When monoclinic Cs<sub>6</sub>Cu<sub>2</sub>SeSi<sub>2</sub>Te<sub>7</sub> in Pm, No. 6 is calculated with DFT-r2SCAN, the bulk modulus K is 11 GPa. We ran DFT-r2SCAN on cubic HfO<sub>8</sub>W<sub>2</sub> in P2<sub>1</sub>3, No. 198 and found that its bulk modulus K is 103 GPa. Experiment gives it a bulk modulus of 69 GPa (α, 298 K). We ran DFT-r2SCAN on trigonal CGa<sub>6</sub>Ti<sub>10</sub> in P-31m, No. 162 and found that its bulk modulus K is 131 GPa. We ran DFT-r2SCAN on orthorhombic Al<sub>5</sub>NbRu<sub>6</sub> in Cmmm, No. 65 and found that its bulk modulus K is 229 GPa. When SrY2PdO5 in P4/mbm is calculated with DFT-r2SCAN, the bulk modulus K is 144 GPa. When orthorhombic Fe<sub>5</sub>Si<sub>3</sub> in Pbam, No. 55 is calculated with DFT-r2SCAN, the bulk modulus K is 157 GPa. Measurements on Fe5Si3 (P63/mcm) find a bulk modulus of 172 GPa (Synchrotron XRD to 96 GPa). We ran DFT-r2SCAN on Ho6Ni2Sn in Immm and found that its bulk modulus K is 62 GPa. We ran PET-OMat-S (machine-learned potential) on rhombohedral ordered PbSi<sub>1.5</sub>Ge<sub>2.5</sub> in R3m, No. 160 and found that its bulk modulus K is 49 GPa. When V4MoSe9S in R3m is calculated with r2SCAN+rVV10, the bulk modulus K is 45 GPa. When tetragonal Ga<sub>2</sub>HgLaPd in I-4m2, No. 119 is calculated with DFT-PBEsol, the bulk modulus K is 94 GPa. We ran DFT-r2SCAN on rhombohedral MnRu<sub>4</sub> in R-3m, No. 166 and found that its bulk modulus K is 260 GPa. When monoclinic BaSn<sub>2</sub>Te<sub>3</sub> in C2/c, No. 15 is calculated with r2SCAN+rVV10, the bulk modulus K is 31 GPa. We ran revTPSS on Th3P4-type La<sub>3</sub>S<sub>4</sub> and found that its bulk modulus K is 82 GPa. Experiment gives it a bulk modulus of 71.3 GPa (experimental value quoted in Table 1). We ran DFT-r2SCAN on Sc4ZnIn3 in P4/mmm and found that its bulk modulus K is 74 GPa. We ran DFT-PBE on filled skutterudite CeFe4P12 and found that its bulk modulus K is 160 GPa. Experiment gives CeFe4P12 (Im-3) a bulk modulus of 162 GPa (filled skutterudite, high-pressure X-ray diffraction). When F-O<sub>7</sub>Si<sub>2</sub>Sm<sub>2</sub> is calculated with DFT-r2SCAN, the bulk modulus K is 92 GPa.